ZrS2/ZrSeS van der Waals heterostructure by r2SCAN+rVV10 -> binding energy per unit area 13.47 meV/Å^2, interlayer distance d 3.305 Å, interfacial dipole 0.009 eV
monoclinic Cr2ScRbO8 [C2/m], electron carriers by r2SCAN with spin–orbit coupling -> thermoelectric power (TEP) at room temperature with doping of 1e+18 per cubic centimetre -583 μV/K, thermoelectric power (TEP) at room temperature with doping of 1e+19 per cubic centimetre -386 μV/K, thermoelectric power (TEP) at room temperature with doping of 1e+20 per cubic centimetre -198 μV/K, thermoelectric power (TEP) at room temperature with doping of 1e+21 per cubic centimetre -77 μV/K
tetragonal ordered Na0.8Li0.2Bi [P4/mmm] by r2SCAN+rVV10 -> width of the photon-energy range with hyperbolic dispersion 1.75 eV, mean imaginary part of the interband dielectric function from 800 to 2500 nm 4.1
KRhBr4 [C2/c] by r2SCAN+rVV10 shifted to the HSE06 gap -> refractive index at 589 nm nearly parallel to a* 2.13, real part of the refractive index for E ∥ b at 589 nm 2.20, index of refraction at 589 nm for light polarized 7° from the c-axis 2.29
HgCdS2 [Pna21], S on Cd's site by r2SCAN+rVV10 with HSE06 band edges (remark: further charges may be stable) -> unpaired electron number in the q = +2 state 0.00, unpaired electron number in the q = +1 state 1, unpaired electron number in the q = 0 state 0.00
titanite-type CaGe2O5 [C2/c] by HSE06+BSE -> R(589 nm) 10.49 %, real refractive index (589 nm) 1.958
CaAg2P4O12 [P4/nbm], at 600 K by DFT-r2SCAN -> frequency at which the normalised accumulated lattice thermal conductivity reaches 50% 100 1/cm, frequency at which the normalised accumulated lattice thermal conductivity reaches 90% 581 1/cm
β-Si3N4 [P63/m], interstitial Zn by r2SCAN with HSE06 band edges -> ZPL (h⁺ capture at q = 0) 3.04 eV, reorganization energy for hole capture by the q = 0 defect 0.88 eV, mean phonon energy ħω for hole capture at q = 0 74 meV, classical energy barrier for hole capture by multiphonon emission at charge 0 1.33 eV, luminescence peak if a centre of charge 0 captures a hole radiatively 2.16 eV, emission bandwidth at room temperature for hole capture by a center of charge 0 0.63 eV
rhombohedral Zn7Se6Te [R3m] by DFT-r2SCAN -> lowest zone-centre optic mode frequency (negative when imaginary) 27.93 1/cm
tetragonal ZnMnLa2As2O2 [P-4m2] by DFT-r2SCAN -> total magnetic moment per atom 0.00 μB per atom
cubic RhBiS [P213] by DFT-HSE06 -> computed minimum direct band gap 1.32 eV
IrTe2–PtS2 monolayer interface by r2SCAN+rVV10 -> unrelaxed work of adhesion 0.342 J/m2, monolayer–substrate separation 3.12 Å, contact work function 5.127 eV
orthorhombic Al2NiSr [Cmcm] by DFT-r2SCAN -> elastic modulus c44 32.3 GPa, elastic modulus c55 66.3 GPa, elastic modulus c66 30.9 GPa
hexagonal Zr6TiMn [P-6m2] by DFT-r2SCAN -> atomic volume 21.7 Å³/atom
monoclinic YGeTe3 [P21/m] by r2SCAN+rVV10 -> energy barrier for interlayer sliding 2.08 meV/Å^2, interlayer sliding barrier (at the harder gap if there are two) 2.08 meV/Å^2
rhombohedral Nb3FeBa2Rb2O12 [R3m] by r2SCAN+U -> D_calc 6.00 g/cm³, formation energy with respect to competing phases 34 meV atom⁻¹
hexagonal In2SrP2 [P63/mmc] by r2SCAN+rVV10 -> bulk elastic modulus 59 GPa
monoclinic niobium dioxide [P21/c], O vacancy, 4e site (0.12, 0.73, 0.4) by r2SCAN with HSE06 band edges (remark: further charges may be stable) -> ZPL (h⁺ capture at q = 0) 0.61 eV, reorganization energy for hole capture by the q = 0 defect 0.24 eV, classical energy barrier for hole capture by multiphonon emission at charge 0 0.14 eV, luminescence peak if a centre of charge 0 captures a hole radiatively 0.36 eV
monoclinic gallium telluride [C2/m] by r2SCAN with spin–orbit coupling -> valence-band spin splitting Δv 0.00 meV, spin-splitting coefficient αVB 0.00 eV Å, spin splitting ΔCB 0.00 meV, coefficient α of the linear-in-k spin splitting in the conduction band 0.00 eV Å
monoclinic Ir2NiY2 [C2/c] by DFT-r2SCAN -> main component Vzz of the EFG tensor at Y 7.69 ×10²¹ V/m², asymmetry parameter η of the Y EFG tensor 0.63, main component Vzz of the EFG tensor at Ni -1.34 ×10²¹ V/m², asymmetry parameter η of the Ni EFG tensor 0.99, abs(CQ) for Ni 5.24 MHz, highest pure quadrupole resonance frequency of nickel 3.01 MHz
YPu4O10 [I4/m] by r2SCAN+U -> main component Vzz of the EFG tensor at Y -0.35 ×10²¹ V/m², asymmetry parameter η of the Y EFG tensor 0.00
tetragonal NiCo5Ti4 [P4/mmm] by DFT-r2SCAN -> total magnetic moment per atom 0.34 μB per atom
tetragonal Al4CuRu [P4/mmm], ε_biax = +0.75% in the (001) plane by DFT-r2SCAN -> density of electronic states g(E) within roughly 0.2 eV on either side of the Fermi level 0.430 states/eV per atom, strain energy 0.829 meV atom⁻¹, avg. in-plane stress (+ = tension) 1.208 GPa
monoclinic scandium dioxide [C2/m], ε_biax = -1.2% in the (001) plane by BLYP (remark: doubtful) -> directional harmonic mean hole mass ⟨1/mh*⟩⁻¹ 2.323 m0
monoclinic Cu2SiS3 [Cc], interstitial S, in the growth that favours it most by r2SCAN with HSE06 band edges (remark: further charges may be stable) -> energy of defect formation with the Fermi level at the gap centre 3.10 eV
Rh2In5 [C2/m] by rev-vdW-DF2 -> atomic volume 20.6 Å³/atom
orthorhombic MoHoC2 [Pnma] by DFT-r2SCAN -> formation energy from the elements -0.40 eV per atom
hexagonal niobium diselenide [P63/mmc] by optB88-vdW -> atomic volume 22.7 Å³/atom [observed: NbSe2 (P-6m2): volume 22.24 Å³/atom (diffraction)]
TaP(001) (I41md)/Re(0001) (P63/mmc) stack by r2SCAN+rVV10 -> d_min (film–substrate) 2.67 Å
tetragonal EuLi2GeS4 [I-42m], at T = 300 K by DFT-r2SCAN -> ω at 50% κph accumulation (100 nm grains) 60 1/cm, ω at 90% κph accumulation (100 nm grains) 204 1/cm
CuAl2-type diiron boride by DFT-HSE06 -> a-axis lattice constant 5.201 Å, unit-cell parameter c 4.238 Å [observed: a = 5.078 Å (CuAl2 type)]
tetragonal Sn2La9Ca [P4/mmm] by DFT-r2SCAN -> bulk elastic modulus 31 GPa